Calculated properties

[PBE] LiI (Fm-3m), [001] axis strained uniaxially by -1%: min. optical phonon freq. at Γ (imag. as negative) = 97.14 cm-1
[PBEsol] fluorite CdF2 (Fm-3m), ε_biax = +2.4% in the (001) plane: min. optical phonon freq. at Γ (imag. as negative) = 192.7 cm-1
[PBEsol] NbTaGe (P3m1): min. optical phonon freq. at Γ (imag. as negative) = 133.2 cm-1, phonon-limited basal-plane resistivity at 300 K = 27.40 micro-ohm cm, c-axis resistivity due to electron-phonon scattering at 300 K = 28.19 micro-ohm cm, electron-phonon mass enhancement parameter λ = 0.568, electron mean free path at 300 K = 6.099 nm
[PET-OMat-S (machine-learned potential)] AuZn2Ge (F-43m): min. optical phonon freq. at Γ (imag. as negative) = 66.02 cm-1
[PBEsol] Si2CSn (Fmm2): min. optical phonon freq. at Γ (imag. as negative) = 133.7 cm-1
[PET-OMAD-S (machine-learned potential)] Mo2WNb (Fm-3m): min. optical phonon freq. at Γ (imag. as negative) = 179.9 cm-1
[optB88-vdW] Ga-I: min. optical phonon freq. at Γ (imag. as negative) = 44.59 cm-1
[PBEsol] ScGaN2 (R3m): min. optical phonon freq. at Γ (imag. as negative) = 123.1 cm-1, average ε_∞ = 6.714, polarization-averaged long-wavelength refractive index = 2.591, double refraction (n_e − n_o) = -0.068
[PBE+D3(BJ)] beta-Sn (I41/amd): min. optical phonon freq. at Γ (imag. as negative) = 42.92 cm-1
[PBEsol] PtMo2W (P4/mmm): min. optical phonon freq. at Γ (imag. as negative) = 126.9 cm-1, phonon-limited basal-plane resistivity at 300 K = 13.22 micro-ohm cm, c-axis resistivity due to electron-phonon scattering at 300 K = 11.98 micro-ohm cm, electron-phonon mass enhancement parameter λ = 0.667, electron mean free path at 300 K = 5.136 nm
[PBE] AlB2-type TaB2 (P6/mmm): min. optical phonon freq. at Γ (imag. as negative) = 402.5 cm-1
[PET-OMAD-S (machine-learned potential)] Al2ScN3 (I-4m2): min. optical phonon freq. at Γ (imag. as negative) = 209.8 cm-1, average lattice thermal conductivity at 300 K = 102.6 W/(m·K), lattice contribution to the thermal conductivity normal to the c axis at 300 K = 126.1 W/(m·K), κ_l,avg (300 K, no isotope scattering) = 102.7 W/(m·K)
[SevenNet-0 (machine-learned potential)] Al3Mo (Pm-3m): min. optical phonon freq. at Γ (imag. as negative) = 65.58 cm-1
[PBEsol+SOC] ordered AlAs0.5Sb0.5 (P-4m2), (001) biaxial strain, ε_∥ = +2%, ε_⊥ = 0: min. optical phonon freq. at Γ (imag. as negative) = 79.06 cm-1
[r²SCAN] AlB2-type NbB2 (P6/mmm): min. optical phonon freq. at Γ (imag. as negative) = 425.2 cm-1, phonon-limited basal-plane resistivity at 300 K = 9.851 micro-ohm cm, c-axis resistivity due to electron-phonon scattering at 300 K = 9.797 micro-ohm cm, electron-phonon mass enhancement parameter λ = 0.800, electron mean free path at 300 K = 6.715 nm [experiment: resistivity = 12 μΩ cm (293 K), electron–phonon coupling constant = 0.36 (polycrystal, by McMillan's formula, McMillan formula from calorimetric Tc and Debye temperature)]
[r²SCAN] CuIr (P-6m2): min. optical phonon freq. at Γ (imag. as negative) = 102.8 cm-1, phonon-limited basal-plane resistivity at 300 K = 19.27 micro-ohm cm, c-axis resistivity due to electron-phonon scattering at 300 K = 37.76 micro-ohm cm, electron-phonon mass enhancement parameter λ = 0.552, electron mean free path at 300 K = 3.316 nm
[PBE] Hg2MgTe3 (I-4m2): min. optical phonon freq. at Γ (imag. as negative) = 21.57 cm-1
[PBEsol] TaW2N3 (P-62m): min. optical phonon freq. at Γ (imag. as negative) = 115.5 cm-1, phonon-limited basal-plane resistivity at 300 K = 21.20 micro-ohm cm, c-axis resistivity due to electron-phonon scattering at 300 K = 21.16 micro-ohm cm, electron-phonon mass enhancement parameter λ = 0.838, electron mean free path at 300 K = 3.872 nm
[r²SCAN] TaTiGe2 (Pmmm): min. optical phonon freq. at Γ (imag. as negative) = 81.93 cm-1
[PET-OMat-S (machine-learned potential)] PdK2As2 (Cmcm): min. optical phonon freq. at Γ (imag. as negative) = 46.26 cm-1
[PBEsol] α-CaF2, ε_biax = -1% in the (001) plane: min. optical phonon freq. at Γ (imag. as negative) = 263.3 cm-1, average lattice thermal conductivity at 300 K = 11.07 W/(m·K), lattice contribution to the thermal conductivity normal to the c axis at 300 K = 11.13 W/(m·K), lattice thermal conductivity κ_L along c at 300 K = 10.95 W/(m·K), κ_l,avg (300 K, no isotope scattering) = 11.14 W/(m·K) [experiment: unstrained CaF2 (Fm-3m): thermal conductivity = 9.7 W/(m K), thermal conductivity = 9.7 W/(m K) (295 K, two-strip method), thermal conductivity = 9.71 W/(m K) (298 K)]
[MACE-MPA-0+D3(BJ) (machine-learned potential)] Mo3WS7Te (P3m1): min. optical phonon freq. at Γ (imag. as negative) = 14.11 cm-1
[PBEsol] gahnite (Al2ZnO4), P = 6 GPa: min. optical phonon freq. at Γ (imag. as negative) = 193.2 cm-1, average lattice thermal conductivity at 300 K = 33.57 W/(m·K), κ_l,avg (300 K, no isotope scattering) = 34.64 W/(m·K) [experiment: Al2ZnO4 (Fd-3m) at ambient pressure: thermal conductivity = 27.3 W/(m K) (ceramic, 97.0% dense, xenon flash)]
[r²SCAN] NbHfC2 (P-3m1): min. optical phonon freq. at Γ (imag. as negative) = 48.65 cm-1